C11b Ge₂Mo / the RPA on the volume (on r²SCAN's orbitals) / RPA atomic volume 14.92 A^3/atom; vs measured: Ge2Mo (Pnma): volume = 15.65 Å³/atom (diffraction)